Electron affinity
- Te: 190 kJ/mol
- Co: 64 kJ/mol
- Se: 195 kJ/mol
- P: 72 kJ/mol